Simulation summary

| Formula | Space group | Functional | Result | observed |
|---|---|---|---|---|
| CsEuAsS3 | P2_1/c | r2SCAN+rVV10 | theoretical direct band gap 0.47 eV | band gap 2.0 eV |
| Li2Mo4O4(OH)N3 | C2/m | r2SCANh | theoretical direct band gap 1.71 eV; theoretical density 6.01 g/cm3; energy above the lowest-energy combination of other phases 65 meV per atom | - |
| NaAlH4 | I41/a | r2SCAN | theoretical direct band gap 5.34 eV | - |
| MgHfO3 | R-3 | HSE06 | theoretical direct band gap 6.80 eV; theoretical density 7.25 g/cm3; energy above the lowest-energy combination of other phases 55 meV per atom | - |
| EuInCl3 | Cmcm | HSE06 | theoretical direct band gap 2.32 eV | - |
| Na2TlCeBr6 | R3 | HSE06 | theoretical direct band gap 4.56 eV | - |
| Sr2ScWO6 | P-1 | HSE06 | theoretical direct band gap 1.05 eV | - |
| HgSe | Pnma | r2SCAN | theoretical direct band gap 1.81 eV | HgSe (F-43m): band gap 0.0 eV (zero-gap material) |
| Bi3GaO6 | P2_1/c | HSE06 | theoretical direct band gap 3.14 eV; theoretical electronic band gap E_g with SOC included 2.72 eV; theoretical lowest direct bandgap including spin-orbit interaction 2.85 eV | - |
| InS | R3m | r2SCAN+rVV10 | theoretical direct band gap 1.21 eV | InS (orthorhombic, Pnnm): smallest direct gap 2.58 eV (single crystal, 10 K, optical absorption) |
| C2H9ClFeN3O3S | P-1 | HSE06 | theoretical direct band gap 2.55 eV; theoretical electronic band gap E_g with SOC included 2.54 eV | - |
| CaFeOS | P6_3mc | HSE06 | theoretical direct band gap 3.00 eV | - |
| CuRhSnS4 | Imma | HSE06 | theoretical direct band gap 1.60 eV; theoretical electronic band gap E_g with SOC included 1.56 eV; theoretical lowest direct bandgap including spin-orbit interaction 1.60 eV | - |
| ferberite (FeWO4) | P2/c | r2SCAN+U | theoretical direct band gap 1.85 eV | - |
| Na2Si3O7 | C2/c | HSE06 | theoretical direct band gap 6.82 eV; theoretical electronic band gap E_g with SOC included 6.82 eV | - |
| Sr2GdOsO6 | P21/c | HSE06 | theoretical direct band gap 2.15 eV | - |